Simulation summary

- Sr2TiO4 (P21/c), CB electrons: HSE06+SOC Seebeck coefficient at 600 K (doping 1e+18 per cm³) -548 μV/K, Seebeck coefficient at 600 K (doping 1e+19 per cm³) -351 μV/K, Seebeck coefficient at 600 K (doping 1e+20 per cm³) -166 μV/K, Seebeck coefficient at 600 K (doping 1e+21 per cm³) -72 μV/K
- amorphous Al80Li20 oxide: r²SCAN+rVV10 (remark: a learned potential made the glass) electronic dielectric constant 2.72, static dielectric constant 8.43
- Cu2MgTe2 (P-3m1): r2SCAN shear modulus 24 GPa, Young's modulus 63 GPa
- Co8Ge(110) (I4/mmm), terminated by Co2Ge over 3 Co: r2SCAN work function 4.29 eV
- C4H9Li2MoNO9 (C2/m): r²SCAN+U+rVV10 mean Bader charge (Li) 0.91 e, mean Bader charge (Mo) 2.76 e, mean Bader charge (C) 1.02 e, mean Bader charge (O) -1.20 e, mean Bader charge (N) -1.16 e, mean Bader charge (H) 0.37 e
- La3Ag4Ga4 (Immm): r2SCAN interband ε2 (3 eV) 7.8, interband ε2 (5 eV) 7.8
- VPd11 (Cmmm): r2SCAN energy of formation -0.13 eV/atom
- Ba2AgTeO6(001) (I4/m), terminated by half a layer of Ba over O, from the bulk band edges: r2SCAN surface ionization energy 3.59 eV
- Hf2GaN (P63/mmc): r2SCAN mean Bader charge (Hf) 1.56 e, mean Bader charge (Ga) -1.12 e, mean Bader charge (N) -2.00 e
- Na2MgZnSb2 (Ibam): r²SCAN+rVV10 volume 25.4 Å³/atom
- C5H12CuN2O4 (P-1): r²SCAN+rVV10 volume 8.2 Å³/atom; vs observed: volume 8.57 Å³/atom (123 K, diffraction)
- Y3Co2Ge4 (C2/m): r2SCAN (remark: metallic, and in good metals electrons carry most of the heat) bulk over shear modulus 1.62, longitudinal sound speed 5.18 km/s, transverse sound speed 3.01 km/s, mean sound speed 3.34 km/s, Debye temperature 374 K, minimum lattice thermal conductivity 0.88 W/(m K)